Benchmark for NdSbTe (P4/nmm)

Heat capacity at 300 K: calculated: PBEsol, quasi-harmonic to first order, at constant pressure, with the electrons' part, if any 75 J/(K mol NdSbTe) | measured: 74.01 J/(mol K) (heat capacity, tetragonal ZrSiS-type, single crystal, 295 K, relaxation calorimetry)
Lattice constant a: calculated: GGA-PBEsol 4.311 Å | measured: 4.312 Å
Lattice constant c: calculated: GGA-PBEsol 9.163 Å | measured: 9.371 Å